Q: What does r2SCAN with HSE06 band edges give for a F$_{\mathrm{O}}$ center in cubic zirconium oxysulfide (remark: further charges may be stable)?
A: The transition level ε(+1/0) measured from the VBM is 3.26 eV and the donor ionization energy (+1/0) is 0.28 eV.

Q: What does r2SCAN give for Y2Au4CdIn (space group P4/mmm)?
A: The intraband plasma frequency is 5.99 eV, the Fermi-surface rms average of v$_F$ is 7.83 ×10⁵ m/s, the λ × ρ$_0$ is 11.6 ×10⁻¹⁶ Ω m², the minimum plasma frequency is 5.97 eV, the plasma frequency along the direction where it is highest is 6.02 eV and the ρλ product along the best axis is 11.5 ×10⁻¹⁶ Ω m².

Q: What does r2SCAN+D3(BJ) give for orthorhombic C$_{13}$H$_{16}$Ru (space group P2$_1$2$_1$2$_1$) (P = 8 GPa)?
A: The conduction-band effective mass is 3.94 mₑ.

Task: estimate the r2SCAN+rVV10 result for monoclinic Ba$_6$Rh$_2$Cu (space group C2/m).
Answer: nearest-neighbour bond length d(Ba–Rh) 2.84 Å and nearest-neighbour bond length d(Ba–Cu) 3.18 Å

Task: estimate the r2SCAN result for the (110) facet of L21 Ru$_2$TiSi (Ru$_2$TiSi termination above Ru$_2$TiSi).
Answer: computed band gap at the surface 0.00 eV

Task: estimate the Buckingham (force field) result for titanium dioxide-B.
Answer: volume per atom 11.9 A^3/atom
As measured, TiO2 (P42/mnm) has a volume of 10.39 Å³/atom (300 K, diffraction).

Q: What does r2SCAN with hybrid band edges give for the amorphous Si$_{0.6}$Mg$_{0.4}$O$_{1.6}$/4H-SiC insulator-semiconductor interface (remark: a learned potential made the glass)?
A: The valence-edge offset (barrier for holes) is 2.792 eV.

Task: estimate the r2SCAN+U result for Sr2CrReO6 (space group Fm-3m).
Answer: imaginary part of the interband dielectric function at 3 eV 5.9 and imaginary part of the interband dielectric function at 5 eV 5.0